{"compound": "SrCuSn", "space_group": "P63/mmc, No. 194", "method": "r2SCAN+SOC", "volume per atom [Å³ per atom]": 27}
{"compound": "TiCuIn", "space_group": "P63/mmc, No. 194", "method": "HSEsol", "volume per atom [Å³ per atom]": 16}
{"compound": "Tm3Ni6Ga2", "space_group": "Im-3m, No. 229", "method": "r2SCAN meta-GGA", "volume per atom [Å³ per atom]": 15}
{"compound": "Zn3TeSe2", "space_group": "Imm2", "method": "HSE06 hybrid DFT", "volume per atom [Å³ per atom]": 25}
{"compound": "LaY3", "space_group": "Cmcm", "method": "r2SCAN meta-GGA", "volume per atom [Å³ per atom]": 35}
{"compound": "MgTaRuPt", "space_group": "F-43m, No. 216", "method": "DFT-LDA", "volume per atom [Å³ per atom]": 15}
{"compound": "Y2CuSn6", "space_group": "Cmmm", "method": "r2SCAN meta-GGA", "volume per atom [Å³ per atom]": 25}
{"compound": "ScHfZnAl", "space_group": "F-43m", "method": "r2SCAN meta-GGA", "volume per atom [Å³ per atom]": 18}
{"compound": "vanadium(III) oxide (V2O3)", "space_group": "Pbcn, No. 60", "method": "r2SCAN meta-GGA", "volume per atom [Å³ per atom]": 10, "experiment": "V2O3 (R-3c): volume 9.88 Å³/atom (diffraction)"}
{"compound": "Au4InSn2Sb", "space_group": "Pmm2", "method": "DFT (PBEsol)", "volume per atom [Å³ per atom]": 21}
{"compound": "Sr2GdCu2IrO8", "space_group": "P4/mmm, No. 123", "method": "r2SCAN meta-GGA", "volume per atom [Å³ per atom]": 12}
{"compound": "CaTiMo(PO4)3", "space_group": "R3c, No. 161", "method": "r2SCAN+U", "volume per atom [Å³ per atom]": 13}
{"compound": "Ag3Hg2In3Te8", "space_group": "P-4", "method": "r2SCAN+rVV10", "volume per atom [Å³ per atom]": 34}
{"compound": "C6H8Cl4Hg2N2", "space_group": "P-1", "method": "rVV10", "volume per atom [Å³ per atom]": 14, "experiment": "volume 13.95 Å³/atom (100 K, diffraction)"}
{"compound": "In4N2PSb", "space_group": "P3m1, No. 156", "system": "-2% biaxial strain in the (0001) plane", "method": "GAM", "volume per atom [Å³ per atom]": 23}
{"compound": "Ti2SnN", "space_group": "P63/mmc", "method": "r2SCAN meta-GGA", "volume per atom [Å³ per atom]": 14}
{"compound": "LaPtI", "space_group": "P-3m1, No. 164", "method": "rVV10", "volume per atom [Å³ per atom]": 33}
{"compound": "MgMn2Cl6", "space_group": "C2/m", "method": "r2SCAN+rVV10", "remark": "not the ground state", "volume per atom [Å³ per atom]": 22}
{"compound": "LiHg2BSe4", "space_group": "I-4, No. 82", "system": "-1.5% biaxial strain in the (001) plane", "method": "WC", "volume per atom [Å³ per atom]": 22}
{"compound": "RaRhF5", "space_group": "Immm", "method": "r2SCAN meta-GGA", "volume per atom [Å³ per atom]": 15}
{"compound": "La2AuGa4Al3", "space_group": "P-4m2, No. 115", "method": "r2SCAN meta-GGA", "volume per atom [Å³ per atom]": 20}
{"compound": "Y5Pd4Zn", "space_group": "P4/mmm, No. 123", "method": "r2SCAN meta-GGA", "volume per atom [Å³ per atom]": 22}
{"compound": "CaPbTeO6", "space_group": "P312, No. 149", "method": "HSE06 hybrid DFT", "volume per atom [Å³ per atom]": 14}
{"compound": "ScZrRuCu", "space_group": "F-43m, No. 216", "method": "r2SCAN meta-GGA", "volume per atom [Å³ per atom]": 17}